DFT results

[r2SCAN meta-GGA] Rb2UO4 in I4/mmm: distance to the convex hull = 0.0 meV atom⁻¹, E_coh = 5.46 eV per atom, density = 5.92 g cm⁻³, formation energy with SOC = -2.873 eV per atom [experiment: formation enthalpy -1923 kJ/mol (298.15 K, solution calorimetry)]
[HSE06 hybrid DFT] amorphous La40O60 (at.%), tungsten substituting for lanthanum, site average (remark: this method missed its lab check; a learned potential made the glass): unrelaxed charge transition level from E_VBM, +1 → +2 in the +1 geometry = 1.93 eV, vertical charge transition level below the CBM, charge +1 to +2 = 2.85 eV, unrelaxed charge transition level from E_VBM, 0 → +1 in the 0 geometry = 2.59 eV, vertical charge transition level below the CBM, charge 0 to +1 = 2.18 eV, unrelaxed charge transition level from E_VBM, -1 → 0 in the -1 geometry = 2.92 eV, vertical charge transition level below the CBM, charge -1 to 0 = 1.85 eV
[r²SCAN with HSE06 band edges] LaYZn2As2O2 in P4mm, No. 99, yttrium vacancy: acceptor ionization energy (0/-) = 0.01 eV, acceptor level (0/-) below E_c = 1.56 eV, double acceptor level (-/2-) above E_v = 0.06 eV, double acceptor level (-/2-) below E_c = 1.51 eV, triple acceptor level (2-/3-) above E_v = 0.13 eV, triple acceptor level (2-/3-) below E_c = 1.44 eV
[r²SCAN+rVV10] Ta2Se9 in P-1: formation energy = -0.52 eV per atom
[r2SCAN meta-GGA] SrLa7Cu3ZnO16 in P1, No. 1: electron density-of-states effective mass = 2.9 m_e, effective density of states for electrons at room temperature = 1.2e+20 per cm³, separation between the lowest conduction band and the next one of the same spin = 0.01 eV, m_h* = 4.4 m_e, density-of-states mass m_d* for holes = 6.2 m_e, effective density of states in the valence band at room temperature = 3.9e+20 per cm³
[BEEF-vdW] Mn4FeNi15 in P4/mmm, No. 123 (remark: doubtful: it includes the strain energy of another functional's geometry): formation energy = -0.10 eV per atom
[HSE06 hybrid DFT] MgCdTe2 in P-4m2, No. 115: calculated E_g (direct) = 2.37 eV, calculated E_g (with SOC) = 2.08 eV
[DFT (PBEsol)] Fe4Pt3Ni in Pmmm, No. 47: magnetic moment = 1.61 Bohr magnetons per atom
[r²SCAN+U+rVV10] VBr3 in C2/c, No. 15: average spin moment per V atom including induced moments = 2 Bohr magnetons
[r2SCAN meta-GGA] Al2TeO6 in P42/mnm, (100) surface, ending in 3 O over Al2Te: surface energy = 1.72 J m⁻²
[r2SCAN meta-GGA] zinc-blende BePo in F-43m, No. 216, calculated at 600 K: median phonon MFP for thermal transport = 61 nm, median phonon group velocity (heat-carrying modes) = 1.8 km/s, median lifetime of heat-carrying phonons = 35 ps
[r2SCAN meta-GGA] RbLiO (001) in P4/nmm, No. 129: surface ionization energy (IE) calculated with a semilocal XC functional = 1.30 eV, CBM depth below vacuum (semi-local functional) = 0.26 eV
[r2SCAN meta-GGA] Cs2Li2PuO4 in C2/m, No. 12: distance to the convex hull = 0.0 meV atom⁻¹, E_coh = 4.43 eV per atom, density = 6.57 g cm⁻³, formation energy with SOC = -2.320 eV per atom
[r2SCAN meta-GGA] WAs2 in Cmc2_1, No. 36: main component V_zz of the EFG tensor at W = 14.5 ×10²¹ V/m², (V_xx − V_yy)/V_zz at the W site = 0.88
[r2SCAN meta-GGA] Hf2Ga (211) in I4/mcm, No. 140: surface energy = 1.95 J m⁻²
[r2SCAN meta-GGA] RbK2NaBr4 in P2/m, No. 10, under biaxial strain of +3% in the (001) plane, other dimensions fixed: lowest q = 0 optical phonon frequency ν_opt (minus sign if imaginary) = 33.45 cm^-1, mean high-frequency relative permittivity = 2.429, long-wavelength refractive index n_∞ averaged over polarisation directions = 1.559
[r2SCAN meta-GGA] Mg2Al3Ge in R-3m, No. 166: optical dielectric constant (real part, 633 nm) = -31, ε″(633 nm) = 33
[DFT (PBEsol)] Ba2SeH2 in I4/mmm, No. 139, -1.6% uniaxial deformation along [100]: effective mass of electrons = 0.45 m_e
[HSE06 + spin-orbit coupling] Nb9O21(PO4) in I-4, holes: maximum PF/τ at room temperature = 5.4 ×10¹⁰ W/(m K² s), maximum PF/τ at 600 K = 8.4 ×10¹⁰ W/(m K² s), maximum PF/τ at 900 K = 11 ×10¹⁰ W/(m K² s)
[r²SCAN with HSE06 band edges] crystalline TiWN2 electrode on a-HfSiO4, with 2 interfacial O atoms per nm² (remark: a learned potential made the glass; doubtful): p-SBH = 4.17 eV
[r²SCAN+U] Tl2HgNpBr8 in P2/m, No. 10: formation energy = -1.14 eV per atom
[r2SCAN meta-GGA] BaZn2In in R3m, No. 160: dip position in the reflection spectrum = 540 nm, reflectance at the dip = 37 %
[r2SCAN meta-GGA] NiRuCuGe in F-43m, No. 216: σ_abs/V for a small spherical nanoparticle in water at λ = 400–700 nm = 16 μm²/μm³, σ_abs/V for a small spherical nanoparticle in water at λ = 700–1350 nm = 5.4 μm²/μm³
[r2SCAN meta-GGA] CaNbO3 in R3c, No. 161: VLT (10 nm film) = 94 %, spectral width of the indefinite-permittivity range = 0.00 eV, absorptive part ε_2 of the interband dielectric function averaged from 800 to 2500 nm = 1.6
[r2SCAN meta-GGA] SrCu2Si2 in I4/mmm, No. 139: phonon energy at 50% accumulation of the 77 K electrical resistivity = 12 meV
[r2SCAN meta-GGA] Pd8Ga2Ge in C2/m, No. 12: σ_abs/V for a small spherical nanoparticle in water at λ = 400–700 nm = 19 μm²/μm³, σ_abs/V for a small spherical nanoparticle in water at λ = 700–1350 nm = 5.6 μm²/μm³
[MS-PBEl] CrRu3 in Pm-3m: calculated bandgap energy = 0.00 eV
[r²SCAN+rVV10] C6H8Na2O11S2 in P-1, No. 2: occupation n_1s per H atom = 0.4, band center ε_1s − E_VBM of occupied H states = -8.03 eV, occupation n_2p per C atom = 2.6, band center ε_2p − E_VBM of occupied C states = -5.62 eV, occupation n_2p per O atom = 4.8, band center ε_2p − E_VBM of occupied O states = -4.63 eV
[optB86b-vdW] Sc3Co2Al4 in P-6, no spin: density of states N(E) averaged over approximately E_F ± 0.2 eV = 0.699 states/eV per atom
[TASK] MgCd3SSe3 in R3m, No. 160, under biaxial strain of +2% in the (0001) plane, other dimensions fixed: calculated minimum vertical band gap = 2.333 eV
[r²SCAN+U shifted to the HSE06 gap] CaCrP2O7 in P-1: n_∞ = 1.65, electronic part of the relative permittivity (ε_el) = 2.73, refractive index at 589 nm = 1.66, long-wavelength birefringence = 0.029, refractive-index anisotropy at 589 nm = 0.030, Abbe number = 69
[r²SCAN+U] NiCoGaO4 in P4_122, No. 91: bulk modulus K = 209 GPa